Calculated properties

Q: What does r2SCAN meta-GGA give for xenotime-type lanthanum orthophosphate?
A: The electron effective mass is 9.80 m_e.

Q: What does DD-r2SCANH give for monoclinic Ga2SeTe2 (space group #9)?
A: The calculated widest gap near the Fermi level is 2.215 eV and the calculated gap between filled and empty levels is 2.215 eV.
Experiment gives Ga2SeTe2 (defect zincblende with ordered vacancy planes, F-43m) a band gap of 1.22 eV (optical transmission and reflectance).

Task: estimate the DFT (PBEsol) result for orthorhombic Co2Ni3As2 (space group #72) (remark: without LO-TO splitting).
Answer: highest zone-center phonon 340 cm-1

Q: What does r2SCAN with HSE06 band edges give for interstitial Na in monoclinic NaBS2O8 (space group #13) (at the allowed chemical potentials that minimize its formation energy) (remark: further charges may be stable)?
A: The formation energy with Fermi level at valence band top (charge +1) is -2.28 eV.

Task: estimate the r2SCAN+SOC result for p-type conduction in orthorhombic DyAsS (space group #62) (remark: The undoped crystal's own electrons and holes change the coefficient by 10 μV/K or more up to 10¹⁹ per cm³ at 300 K, up to 10¹⁹ at 600 K and up to 10²⁰ at 900 K, and the second set's often at heavier doping and lower temperature too. Those values, of which some even have their sign reversed, hang on the gap, and on giving electrons and holes the same relaxation time. r2SCAN usually makes a gap too narrow. In the DFT code and without spin-orbit coupling, HSE06 gives these bands a gap of 0.03 eV).
Answer: highest power factor over relaxation time (300 K) 23 ×10¹⁰ W/(m K² s), highest power factor over relaxation time (600 K) 56 ×10¹⁰ W/(m K² s) and highest power factor over relaxation time (900 K) 79 ×10¹⁰ W/(m K² s)

Task: estimate the HSE06 hybrid DFT result for the (11-20) surface of Hg2ZnTe3 (space group P3m1) (6.7 Å film).
Answer: surface electron affinity 3.8 eV

Q: What does r2SCAN meta-GGA give for hexagonal Be2Ti (space group #191)?
A: The resistivity times mean free path, ρλ (in the basal plane) is 9.662 10⁻¹⁶ Ω m² and the resistivity times mean free path, ρλ (along c) is 7.522 10⁻¹⁶ Ω m².

Task: estimate the r2SCAN+rVV10 result for triclinic C7H5NO5 (space group #2).
Answer: field gradient Vzz (N) -2.35 ×10²¹ V/m², field gradient's asymmetry (N) 0.15, quadrupole coupling size (N) 1.16 MHz and highest NQR line (N) 0.912 MHz

Q: What does r2SCAN meta-GGA give for tetragonal In9Ga2Sn (space group #123)?
A: The width of hyperbolic range is 0.00 eV and the mean interband ε2 from 800 to 2500 nm is 59.

Q: What does PBE0 give for C on O's site next to Mg on Hf's site in monoclinic HfO2 (space group P21/c)?
A: The transition level above valence band (+2/+1) is 3.83 eV, the transition level above valence band (+1/0) is 3.91 eV, the transition level above valence band (0/-2) is 4.11 eV and the transition level above valence band (-2/-4) is 4.30 eV.

Task: estimate the r2SCAN+U and HSE06 result for Sr4MnRuO8 (space group Cmmm).
Answer: highest polar longitudinal frequency 752 cm-1

Q: What does PET-OMat-S (machine-learned potential) give for tetragonal RuPtNi3Al5 (space group #99) (remark: without LO-TO splitting)?
A: The highest zone-center phonon is 386 cm-1.

Q: What does r2SCAN with HSE06 band edges give for an O-on-F antisite in monoclinic TmMoO4F (space group #12)?
A: The unpaired electrons (charge +1) is 0.00, the unpaired electrons (charge 0) is 1 and the unpaired electrons (charge -1) is 0.00.

Task: estimate the r2SCAN+rVV10 result for Fm-3m Cu(111) on P-4m2 CdZnTe2(100) [zincblende (110)] (remark: this method failed a lab check: work of separation).
Answer: work of separation 1.23 J/m²

Task: estimate the r2SCAN+SOC result for holes in Zr2TeS3 (space group C2/m) (remark: The undoped crystal's own electrons and holes change the coefficient by 10 μV/K or more up to 10¹⁹ per cm³ at 300 K, up to 10²⁰ at 600 K and up to 10²⁰ at 900 K, and the second set's often at heavier doping and lower temperature too. Those values hang on the gap, and on giving electrons and holes the same relaxation time. r2SCAN usually makes a gap too narrow. HSE06 gives these bands a gap of 0.39 eV).
Answer: highest power factor over relaxation time (300 K) 8.6 ×10¹⁰ W/(m K² s), highest power factor over relaxation time (600 K) 14 ×10¹⁰ W/(m K² s) and highest power factor over relaxation time (900 K) 16 ×10¹⁰ W/(m K² s)

Task: estimate the r2SCAN meta-GGA result for orthorhombic Ti5CoPd4 (space group #25) (remark: metallic, and in good metals electrons carry most of the heat).
Answer: bulk over shear modulus 3.03, longitudinal sound speed 5.34 km/s, transverse sound speed 2.56 km/s, mean sound speed 2.88 km/s, Debye temperature 346 K and minimum lattice thermal conductivity 0.95 W/(m K)

Q: What does HSE06 hybrid DFT give for tetragonal CaZnBiSb (space group #139) ((100) plane strained biaxially by -0.5%)?
A: The density of states within about 0.2 eV of the Fermi level is 0.119 states/eV per atom, the energy relative to the unstrained cell is 0.307 meV/atom and the mean in-plane stress, positive in tension is -0.346 GPa.

Task: estimate the r2SCAN meta-GGA result for hexagonal Ni3Sn (space group #194).
Answer: electrons per atom (filled shells, Ni 3d) 8.9, band centre from the Fermi level (filled shells, Ni 3d) -1.83 eV, electrons per atom (filled shells, Sn 5s) 1.4, band centre from the Fermi level (filled shells, Sn 5s) -8.67 eV, electrons per atom (filled shells, Sn 5p) 3.0 and band centre from the Fermi level (filled shells, Sn 5p) -4.46 eV

Task: estimate the r2SCAN meta-GGA result for ZnMoO4 (space group P2/c).
Answer: electron Frohlich coupling 2.27, electron polaron binding 150 meV, electron polaron mass 2.0 m_e and mean longitudinal polar phonon 64 meV

Q: What does r2SCAN meta-GGA give for LiCaAs (space group Pnma)?
A: The magnetic moment is 0.0 μB/atom.

Q: What does r2SCAN meta-GGA give for cubic ScMo2Al (space group #216)?
A: The mean Bader basin volume (Sc) is 10.2 Å³, the mean Bader basin volume (Mo) is 20.7 Å³ and the mean Bader basin volume (Al) is 14.4 Å³.

Task: estimate the PET-OMat-S (machine-learned potential) result for tetragonal CaCdSi (space group #129).
Answer: highest zone-centre vibration of the computed cell 249.0 cm⁻¹

Q: What does r2SCAN+rVV10 give for 83HfO2-17SiO2 glass (mol%) (remark: a learned potential made the glass)?
A: The harmonic heat capacity (500 K) is 0.353 J/(g K) and the harmonic heat capacity (600 K) is 0.367 J/(g K).

Q: What does r2SCAN meta-GGA give for monoclinic SiAs4O12 (space group #14)?
A: The bulk modulus is 71 GPa.

Q: What does r2SCAN+rVV10 give for trigonal SrMg2Sb2 (20-21) (space group #164)?
A: The surface energy is 0.7 J/m2.

Task: estimate the r2SCAN meta-GGA result for Sc6CrRu5 (space group Cmmm).
Answer: log moment slope with log volume 0.79 and hydrostatic bulk modulus 135 GPa

Task: estimate the mBEEF result for cubic Ta2WCu (space group #225).
Answer: volume 16 Å³/atom

Q: What does WC give for Ga3BP4 (space group R3m)?
A: The electron effective mass is 0.25 m_e.

Task: estimate the r2SCAN meta-GGA result for rhombohedral Sr2Pt6GaB (space group #166).
Answer: unscreened plasma energy of free electrons 3.61 eV, least unscreened plasma energy over polarisations 2.94 eV, lowest plasmon 12.28 eV, plasmonic quality −ε1/ε2 at 633 nm 0.12, sunlight absorbed by an opaque piece 44 % and daylight through a 10 nm film 23 %

Q: What does r2SCAN meta-GGA give for tetragonal TaNb2V (space group #123)?
A: The resistivity times mean free path along worst axis is 11.3 ×10⁻¹⁶ Ω m².

Q: What does r2SCAN meta-GGA give for Au6Ga2Ge (space group C2/m)?
A: The resistivity times mean free path along worst axis is 14.5 ×10⁻¹⁶ Ω m².

Q: What does PBEsol+DMFT give for rhombohedral Hf3V2O10 (space group #166)?
A: The largest lasting moment of a d shell in the paramagnet is 1.031 μB and the largest instantaneous moment of a d shell is 1.556 μB.